First-principles data

With r2SCAN+U, we obtain for La2NiPtO6 [P21/c] a modulus of rigidity of 61.5 GPa, a modulus of elasticity of 165 GPa, a Poisson's ratio (μ) of 0.34, a D_calc of 8.34 g/cm^3, a K of 167 GPa and a universal anisotropic index of 0.47.
Calculations on FO5SSb [#14] with r2SCAN+rVV10 yield a modulus of rigidity of 43 GPa and a modulus of elasticity of 106 GPa.
Experiment gives O8U3 (Amm2) a Young's modulus of 172.2 GPa (293 K). Calculations on O8U3 [#65] with r2SCAN+U yield a modulus of rigidity of 65 GPa and a modulus of elasticity of 174 GPa.
With r2SCAN+rVV10, we obtain for MgSO4 [C2/m] a modulus of rigidity of 52 GPa and a modulus of elasticity of 134 GPa.
When CaS (Fm-3m) is measured, the bulk modulus is 64 GPa (high-pressure equation of state). When CaS (oldhamite, Fm-3m) is measured, the density is 2.58 g/cm³ (specific gravity). With DFT-r2SCAN, we obtain for CaS [#194] a modulus of rigidity of 40.0 GPa, a modulus of elasticity of 98.3 GPa, a Poisson's ratio (μ) of 0.23, a D_calc of 2.56 g/cm^3, a K of 60.3 GPa and a universal anisotropic index of 0.17.
With DFT-r2SCAN, we obtain for Sr4Nb25O40 [P2/m] a modulus of rigidity of 81 GPa and a modulus of elasticity of 212 GPa.
Calculations on FeGe2Rh4 [#166] with DFT-r2SCAN yield a modulus of rigidity of 83.6 GPa, a modulus of elasticity of 221 GPa, a Poisson's ratio (μ) of 0.32, a D_calc of 10.1 g/cm^3, a K of 204 GPa and a universal anisotropic index of 0.04.
Calculations on Ag3InSr2 [#8] with DFT-PBEsol yield a modulus of rigidity of 16 GPa and a modulus of elasticity of 42 GPa.
In the lab, O5P2 (Pnma) shows a density of 2.89 g/cm³ (O′ (orthorhombic)). In the lab, O5P2 (amorphous) shows a shear modulus of 12.1 GPa, a Young's modulus of 31.1 GPa, a Poisson's ratio of 0.29 (293 K) and a bulk modulus of 24.8 GPa (293 K). Calculations on O'-form O5P2 with r2SCAN+rVV10 yield a modulus of rigidity of 43.7 GPa, a modulus of elasticity of 101 GPa, a Poisson's ratio (μ) of 0.16, a D_calc of 2.98 g/cm^3, a K of 38.0 GPa and a universal anisotropic index of 1.8.
With DFT-r2SCAN, we obtain for Al11MnY [#12] a modulus of rigidity of 46.5 GPa, a modulus of elasticity of 118 GPa, a Poisson's ratio (μ) of 0.27, a D_calc of 3.38 g/cm^3, a K of 86.5 GPa and a universal anisotropic index of 0.16.
With DFT-r2SCAN, we obtain for NSi3V5 [#193] a modulus of rigidity of 140 GPa, a modulus of elasticity of 346 GPa, a Poisson's ratio (μ) of 0.23, a D_calc of 5.52 g/cm^3, a K of 215 GPa and a universal anisotropic index of 0.03.
With DFT-r2SCAN, we obtain for Er4Ga12Pd [#229] a modulus of rigidity of 60.2 GPa, a modulus of elasticity of 148 GPa, a Poisson's ratio (μ) of 0.23, a D_calc of 8.68 g/cm^3, a K of 89.8 GPa and a universal anisotropic index of 0.00.